{"formula": "Ca₃GeO", "sg": "No. 62", "xc": "hybrid DFT (HSE06)", "calculated smallest direct band-gap energy E_g,dir [eV]": 0.68, "observed": "Ca3GeO (Imma): band gap 0.8 eV (powder, diffuse reflectance)"}
{"formula": "thulium gold tungsten oxide TmAuW₂O₈", "sg": "No. 59", "case": "NSP calculation", "xc": "hybrid DFT (HSE06)", "remark": "4f levels left out", "calculated smallest direct band-gap energy E_g,dir [eV]": 4.57}
{"formula": "PbVO2(SeO3)F", "sg": "Pbca", "xc": "HSE06, corrected for spin-orbit coupling", "calculated smallest direct band-gap energy E_g,dir [eV]": 4.23}
{"formula": "La2HBr3", "sg": "C2/m", "xc": "r²SCAN+rVV10", "calculated smallest direct band-gap energy E_g,dir [eV]": 0.42}
{"formula": "francium chromium sulfide FrCr₅S₈", "sg": "No. 12", "xc": "hybrid DFT (HSE06)", "calculated smallest direct band-gap energy E_g,dir [eV]": 2.08, "calculated energy gap including spin-orbit interaction [eV]": 2.07}
{"formula": "lead titanium oxide PbTiO₄", "sg": "No. 65", "xc": "hybrid DFT (HSE06)", "calculated smallest direct band-gap energy E_g,dir [eV]": 2.36, "calculated energy gap including spin-orbit interaction [eV]": 2.39}
{"formula": "BaFeP₂O₇", "sg": "No. 14", "xc": "r²SCAN+U", "calculated smallest direct band-gap energy E_g,dir [eV]": 3.48}
{"formula": "La₃CuO₄N", "sg": "No. 12", "xc": "DFT (r2SCAN)", "calculated smallest direct band-gap energy E_g,dir [eV]": 0.83}
{"formula": "Al2CO", "sg": "R-3m", "xc": "hybrid DFT (HSE06)", "calculated smallest direct band-gap energy E_g,dir [eV]": 1.76, "calculated energy gap including spin-orbit interaction [eV]": 1.76}
{"formula": "lutetium gallium oxide Lu₃GaO₆", "sg": "No. 148", "xc": "hybrid DFT (HSE06)", "calculated smallest direct band-gap energy E_g,dir [eV]": 5.79, "calculated energy gap including spin-orbit interaction [eV]": 5.62}
{"formula": "Ho₂Ti₂O₇ (holmium titanate)", "sg": "No. 227", "xc": "hybrid DFT (HSE06)", "remark": "4f levels left out", "calculated smallest direct band-gap energy E_g,dir [eV]": 4.49}
{"formula": "ErMoO₄Br", "sg": "No. 2", "xc": "DFT (r2SCAN)", "remark": "4f levels left out", "calculated smallest direct band-gap energy E_g,dir [eV]": 2.52}